DFT results

PET-MAD-S 1.6 (machine-learned potential) gives AlIn2PSb2 in No. 119 a formation enthalpy of -0.26 eV per atom.
r²SCAN+rVV10 gives NiBO3 in R-3c a formation enthalpy of -1.82 eV per atom.
PBE gives C2SiTa in No. 156 (remark: doubtful: it includes the strain energy of another functional's geometry) a formation enthalpy of -0.02 eV per atom.
r²SCAN predicts that CeTiO4 in P21/c has a formation enthalpy of -3.48 eV per atom.
Experiment gives SeTi (phase not stated) a formation enthalpy of -222 kJ/mol (298.15 K, provisional value, uncertainty 42 kJ/mol, phase homogeneity range uncertain, calorimetry). PBE gives SeTi in No. 221 a formation enthalpy of -0.85 eV per atom.
r²SCAN+rVV10 gives Ba2CaLaSb3 in No. 158 a formation enthalpy of -1.34 eV per atom.
LDA gives InSc in No. 123 a formation enthalpy of -0.54 eV per atom.
r²SCAN+rVV10 predicts that CaO6SrTi2 in No. 40 has a formation enthalpy of -3.50 eV per atom.
PBE predicts that NbB12 in Fm-3m has a formation enthalpy of -0.04 eV per atom.
r²SCAN+U gives Ni2UO6 in C2/m a formation enthalpy of -1.87 eV per atom.
PBEsol gives ZrWN in P3m1 a formation enthalpy of -0.76 eV per atom.
r²SCAN predicts that Ca2Ni3Ru3B4 in P6/mmm has a formation enthalpy of -0.31 eV per atom.
r²SCAN+rVV10 gives CsSe2Tl in No. 140 a formation enthalpy of -0.83 eV per atom.
r²SCAN gives O16Sb5Ta3 in No. 1 a formation enthalpy of -2.19 eV per atom.
r²SCAN+rVV10 gives HgLu2S4 in No. 13 a formation enthalpy of -1.71 eV per atom.
In experiments on Li2BeCl4 (phase not stated), the formation enthalpy is -1320 kJ/mol (298 K). PBE predicts that Li2BeCl4 in Ama2 has a formation enthalpy of -1.67 eV per atom.
r²SCAN gives Eu2OsH6 in I4/mmm a formation enthalpy of -0.52 eV per atom.
In the lab, ZnSe (F-43m) shows a formation enthalpy of -163 kJ/mol (298 K). PBEsol predicts that zinc-blende ZnSe in F-43m has a formation enthalpy of -0.66 eV per atom.
PBEsol predicts that HgMgSe2 in No. 156 has a formation enthalpy of -0.70 eV per atom.
Experimentally, TiN (Fm-3m) has a formation enthalpy of -338 kJ/mol (cubic, 298 K). r²SCAN predicts that rock-salt TiN in Fm-3m has a formation enthalpy of -1.92 eV per atom.
As measured, CaGeO3 (P-1) has a formation enthalpy of -1280 kJ/mol, or -2.66 eV/atom (298 K, thermochemical tables). r²SCAN+rVV10 gives wollastonite-type CaGeO3 a formation enthalpy of -2.56 eV per atom.
r²SCAN+rVV10 predicts that HgS3Zn2 in No. 44 has a formation enthalpy of -0.71 eV per atom.
optB86b-vdW gives HoLuO6Sc2 in No. 38 a formation enthalpy of -3.72 eV per atom.
PBE predicts that Nb3C2 in R-3m (no spin) has a formation enthalpy of -0.55 eV per atom.